Calculated properties

| formula | space group | case | method | remark | result | expt. |
|---|---|---|---|---|---|---|
| Ca2Nb2O7 | C2/m | - | r²SCAN | - | maximum polar LO phonon wavenumber 929 cm-1 | - |
| Mg3ScLa12 | P4/mmm, no. 123 | - | r²SCAN | - | C11 47.8 GPa; C12 17.5 GPa; C13 17.7 GPa; C33 47.5 GPa; C44 23.6 GPa; C66 24.8 GPa | - |
| CuZr2S4 | Fd-3m | (110) surface, ending in 0.5 S (out of ZrS2) over CuZrS2 | r²SCAN | - | work function φ 5.01 eV | - |
| ordered CuGa0.5Al0.5Te2 | I-4, no. 82 | - | HSE06 | - | calculated smallest valence-to-conduction band separation at the same k-point 1.71 eV; calculated electronic band gap Eg with SOC included 1.37 eV; calculated smallest direct gap including spin–orbit coupling (SOC) 1.48 eV | CuGa0.5Al0.5Te2 (alloy, I-42d): band gap = 1.65 eV (film, optical absorption), band gap = 1.45 eV (nanostructure) |
| Rb4Fe2S5 | P-1 | - | r²SCAN+rVV10 | - | energy above the ground-state hull 0.0 meV/atom; E_coh per atom 3.74 eV/atom; crystal density 3.29 g/cc | - |
| coesite (silica) | - | +2.4% biaxial strain in the (100) plane | r²SCAN | - | min. optical phonon freq. at Γ (imag. as negative) 67.50 cm-1; average ε∞ 2.509; polarization-averaged long-wavelength refractive index 1.584 | unstrained SiO2 (amorphous): electronic permittivity = 2.13; unstrained SiO2 (coesite, C2/c): refractive index = 1.6 (at 589 nm) |
| HoNaSe2 | R-3m, no. 166 | holes | r²SCAN + spin-orbit coupling | - | Seebeck coefficient (1e+18 cm⁻³ doping, 600 K) 587 uV/K; Seebeck coefficient (1e+19 cm⁻³ doping, 600 K) 391 uV/K; Seebeck coefficient (1e+20 cm⁻³ doping, 600 K) 215 uV/K; Seebeck coefficient (1e+21 cm⁻³ doping, 600 K) 86 uV/K | - |
| C14H15NO4 | C2/c, no. 15 | - | r²SCAN | - | electronic band gap at the r2SCAN level without SOC 3.63 eV | - |
| Mo3NbN | P4/nmm, no. 129 | - | r²SCAN with the coupling to phonons | - | r2SCAN Sommerfeld coefficient 3.99 mJ/(mol K²) | - |
| barium borophosphate (BaBPO5) | P3121, no. 152 | at 300 K | r²SCAN | - | cubic anharmonicity of the forces at classical thermal amplitudes as a percentage of the harmonic term 13; percentage share of four-phonon interactions in the scattering of heat-conducting phonons 19; tunnelling contribution as a percentage of thermal conductivity 15 | - |
| CoAc2PbO6 | P21/c, no. 14 | - | r²SCAN+U | - | effective mass of electrons along the crystallographic b axis 0.44 m0; electron mass 13° off the ab-plane normal 0.55 m0; electron effective mass at 13° from the a axis 0.59 m0 | - |
| niobium nitride (100) [Fm-3m]/Cu2CdSiS4(010) [Pmn21] | - | - | r²SCAN+rVV10 with HSE06 band edges | this method failed a lab check: a barrier's change between two metals on one substrate | Schottky barrier height for electrons 0.40 eV; Schottky barrier height for holes 1.96 eV | - |
| MnLi3N2 | Cmcm, no. 63 | - | r²SCAN | - | magnetic moment per atom 0.00 μB/atom | - |
| AgSbS | Pnma, no. 62 | - | r²SCAN+rVV10 | - | G-modulus 10 GPa; E-modulus 28 GPa | - |
| BiPt2Y5 | I4/mcm, no. 140 | - | r²SCAN | - | Fermi-level DOS including spin-orbit effects 0.82 per eV per atom | - |
| Tl3CeBr2Cl6 | P2/m | - | r²SCAN+rVV10 | - | energy above the ground-state hull 81 meV/atom; E_coh per atom 3.35 eV/atom; crystal density 4.67 g/cc; ΔHf (incl. SOC) -1.460 eV/atom | - |
| GaRhCoTi | F-43m, no. 216 | - | r²SCAN | - | 3d-projected local density of states at the Fermi level per eV per titanium atom 0.43; 3d-projected local density of states at the Fermi level per eV per cobalt atom 0.25; 4d-projected local density of states at the Fermi level per eV per rhodium atom 0.26; 4s-projected local density of states at the Fermi level per eV per gallium atom 0.015; 4p-projected local density of states at the Fermi level per eV per gallium atom 0.20 | - |
| Li2NiC2O6 | P21/c, no. 14 | - | r²SCAN+U shifted to the HSE06 gap | - | static refractive index n(0) 1.64; optical permittivity ε_opt 2.70; real refractive index (589 nm) 1.66; optical birefringence (λ → ∞) 0.189; birefringence at 589 nm 0.200; Abbe number 53 | - |
| CuTe2Br | P21/c | - | r²SCAN+rVV10 | - | Vzz(Cu) 2.03 ×10²¹ V/m²; Cu-site field-gradient asymmetry parameter 0.37; Cu quadrupolar coupling constant CQ (absolute value) 10.8 MHz; highest NQR transition frequency for Cu 5.51 MHz; Vzz(Br) 11.4 ×10²¹ V/m²; Br-site field-gradient asymmetry parameter 1 | - |
| Ge4As2Te7 | R-3m, no. 166 | - | r²SCAN+rVV10 shifted to the HSE06 gap | - | calculated optical absorption onset relative to Eg 0.14 eV; direct absorption onset at α = 10 μm⁻¹ 0.76 eV; 589 nm absorption coefficient due to k-conserving transitions 150 per μm; photovoltaic efficiency limit of a 0.5 μm film from direct optical transitions 5.9 % | - |
| Cu2BaGeS4 | P3121, no. 152 | - | r²SCAN shifted to the HSE06 gap | - | n(E ⊥ c) at 589 nm 2.75; nc(589 nm) 2.72 | - |
| SrTeSe3 | Pnma, no. 62 | - | r²SCAN+rVV10 | - | energy above the ground-state hull 23 meV/atom; E_coh per atom 3.48 eV/atom; crystal density 5.58 g/cc; ΔHf (incl. SOC) -0.964 eV/atom | - |
| ordered Al0.25In0.25Ga0.5Sb0.75As0.25 | Cm, no. 8 | - | PBEsol | - | min. optical phonon freq. at Γ (imag. as negative) 49.85 cm-1 | - |
| CdBeTe2 | I-42d | interstitial Be | DD-RSH-CAM | further charges may be stable | (−2/−3) thermodynamic transition level above the valence band edge 2.95 eV; (−2/−3) thermodynamic transition level below the conduction band edge 0.06 eV | - |
| ζ-Sn3Cu10 | P63/m, no. 176 | point defect In_Sn, 1 in 6 | PBEsol | doubtful | substitutional energy -0.10 eV | - |
| Sn4GaSb5 | R3m, no. 160 | - | r²SCAN+rVV10 | - | ΔE(VB1–VB2) 0.08 eV | - |
| SnGaBa2Se5 | Cmc21, no. 36 | - | r²SCAN+rVV10 | - | Vzz(Ga) -4.23 ×10²¹ V/m²; Ga-site field-gradient asymmetry parameter 0.44; Ga quadrupolar coupling constant CQ (absolute value) 17.5 MHz; highest NQR transition frequency for Ga 9.04 MHz; Vzz(Sn) -5.78 ×10²¹ V/m²; Sn-site field-gradient asymmetry parameter 0.34 | - |
| cubic aluminum antimonide | - | point defect Mn_Al, in the growth that favours it most | r²SCAN+rVV10 with HSE06 band edges | - | defect formation energy ΔHD,q (q = -1, EF = EV) 1.34 eV; defect formation energy ΔHD,q (q = -2, EF = EV) 3.72 eV | - |
| Al2Cs2As2S | C2/m, no. 12 | at 6 GPa | PBEsol | - | calculated Eg 1.38 eV | - |
| Al2CaC2 | P-3m1, no. 164 | - | r²SCAN | - | me* 0.40 m0 | - |
| Pt2EuLaGe4 | Amm2, no. 38 | - | r²SCAN | - | mean Bader basin volume V_Bader of La 22.2 Å^3; mean Bader basin volume V_Bader of Eu 19.8 Å^3; mean Bader basin volume V_Bader of Pt 23.5 Å^3; mean Bader basin volume V_Bader of Ge 19.8 Å^3 | - |
| Mg6GeN2Se | Fm-3m, no. 225 | - | r²SCAN | - | crystal density 3.58 g/cc; formation energy with respect to competing phases 38 meV/atom; E_coh per atom 3.45 eV/atom | - |